Computed values

* δ-HAlO2 (space group Pmn2_1): DFT-PBE effective mass of electrons 0.39 m₀
* rhombohedral BaCuF4 (space group R-3): DFT-PBE mass density 4.59 g/cm3, energy relative to competing phases 51 meV per atom, atomization energy per atom 4.35 eV per atom
* ScInF6 (space group Imma): DFT-r2SCAN mass density 2.73 g/cm3, energy relative to competing phases 24 meV per atom, atomization energy per atom 4.97 eV per atom
* Pt2O3F2 (space group C2/m): DFT-r2SCAN (remark: the magnetic order is undecided) net magnetic moment μ 0.05 Bohr magnetons per atom
* B2 LiAg: DFT-r2SCAN bulk resistivity at room temperature 7.6 micro-ohm cm
* paratellurite (tellurium dioxide): r²SCAN+rVV10 calculated direct band gap 3.51 eV [observed: smallest direct gap = 3.79 eV (alpha-TeO2 (paratellurite), powder, diffuse reflectance spectroscopy)]
* cubic zinc hexafluorostannate (ZnSnF6) (space group Fm-3m): DFT-PBEsol calculated electronic band gap 3.44 eV
* trigonal PbZn17Sn2S17 (space group P3m1), wavelength: 555, thickness: 200: r²SCAN, for the best-conducting or the mean polarisation (remark: above a zero of ε1 at 0.86 eV that is too damped to count) lowest plasmon energy (best-conducting or mean polarization) 16.80 eV
* trigonal SnB2O3F2 (space group P3): DFT-r2SCAN high-frequency dielectric constant ε_∞ 3.32
* rhombohedral CdCS3 (space group R-3c): SevenNet-0+D3(BJ) (machine-learned potential) enthalpy of formation -0.10 eV per atom
* tetragonal LaBiAl2O6 (space group I-42m): vdW-DF-cx volume per atom 10.9 Å3/atom
* B1 calcium telluride, -2% (111) biaxial strain: GW (G0W0 from PBE) calculated electronic band gap 2.56 eV [observed: unstrained CaTe (Fm-3m): optical gap = 4.1 eV]
* MgTiO3 (space group C2/m), neutral O vacancy (4-fold site), 30-atom cell, from the pure elements: RPBE formation enthalpy 5.50 eV
* VOClF (space group Cc): r²SCAN+U calculated electronic band gap 2.02 eV
* triclinic Re4Se3S5 (space group P1): r²SCAN+rVV10 highest hole effective mass in any crystal direction 2.48 m₀, VB1–VB2 splitting at the VBM 0.29 eV, smallest splitting between the lowest and next conduction bands near the conduction band minimum 0.57 eV, smallest separation ΔE_min to the next band for near-edge hole states 0.11 eV
* cubic Cs3LaCl6 (space group Fm-3m): r²SCAN0 calculated electronic band gap 7.10 eV
* gallium antimonide (GaSb), -1.2% (001) biaxial strain: DFT-PBEsol transverse sound velocity v_t of the polycrystalline aggregate 2.347 km s⁻¹, elastic Debye temperature θ_D 255.5 K [observed: GaSb (F-43m): Debye temperature = 269 K (from the low-temperature elastic constants, on a single crystal); unstrained GaSb (F-43m): transverse speed of sound = 2.52 km/s]
* tetragonal SrSn3 (space group I4mm): DFT-r2SCAN enthalpy of formation -0.35 eV per atom
* tetragonal Cd2TeSe (space group P-4m2): DFT-PBE volume per atom 33.0 Å3/atom
* orthorhombic LiCr2O4 (space group Pmc2_1): r²SCAN+U volume per atom 9.5 Å3/atom
* Na2SbAsSe4 (space group P1), temperature: 300: PET-MAD, anharmonic (SCPH), static frequency at 300 K, on a structure that the potential relaxed and DFT didn't static-limit frequency of the softest q = 0 optical phonon at 300 K from SCPH with a machine-learned force field 44 cm-1
* BiF5 (space group P4/nbm): r²SCAN+D4 net magnetic moment μ 0.00 Bohr magnetons per atom
* tetragonal HfCo2Si2 (space group I4/mmm): DFT-r2SCAN bulk resistivity at room temperature 12.5 micro-ohm cm
* tetragonal Rh5Zn2GaB2 (space group P4/mbm): a learned potential, quasi-harmonic to first order, on a structure that the potential relaxed and DFT didn't average linear thermal expansion coefficient at 300 K (machine-learning potential) 9.8 10⁻⁶/K, linear thermal expansivity α averaged over 300–1000 K with a machine-learned force field 10.6 10⁻⁶/K, thermodynamic Grüneisen parameter at 300 K computed with a machine-learned interatomic potential 2.12, α_V K_T (300 K, ML potential) 6.32 MPa/K, axial thermal expansivity along a at T = 300 K using a machine-learned force field 11.0 10⁻⁶/K, linear thermal expansivity parallel to b at T = 300 K (machine-learned force field) 11.0 10⁻⁶/K